Calculated properties

1. Al3Ca3SbSi2O14 (P321): DFT (r2SCAN) thermal expansion coefficient along the a axis at room temperature 8.3 10⁻⁶/K, coefficient of linear thermal expansion (CLTE) parallel to b at room temperature 8.3 10⁻⁶/K, αc(300 K) 5.7 10⁻⁶/K
2. orthorhombic divanadium pentoxide (Pmmn): r2SCAN+rVV10 thermal expansion coefficient along the a axis at room temperature -0.6 10⁻⁶/K, coefficient of linear thermal expansion (CLTE) parallel to b at room temperature -4.5 10⁻⁶/K, αc(300 K) 44.0 10⁻⁶/K [observed: linear thermal expansion coefficient = 17.2 10⁻⁶/K (303 to 902 K, X-ray powder diffraction), linear thermal expansion coefficient = 35.2 10⁻⁶/K (along c, 303 to 902 K, X-ray powder diffraction)]
3. chalcopyrite copper indium ditelluride: r2SCAN+rVV10 thermal expansion coefficient along the a axis at room temperature 8.8 10⁻⁶/K, coefficient of linear thermal expansion (CLTE) parallel to b at room temperature 8.8 10⁻⁶/K, αc(300 K) 8.7 10⁻⁶/K [observed: linear thermal expansion coefficient = 7.1 10⁻⁶/K, linear thermal expansion coefficient = 7.1 10⁻⁶/K (chalcopyrite, 300 K)]
4. chalcopyrite magnesium germanium diarsenide: DFT (r2SCAN) thermal expansion coefficient along the a axis at room temperature 7.5 10⁻⁶/K, coefficient of linear thermal expansion (CLTE) parallel to b at room temperature 7.5 10⁻⁶/K, αc(300 K) 1.7 10⁻⁶/K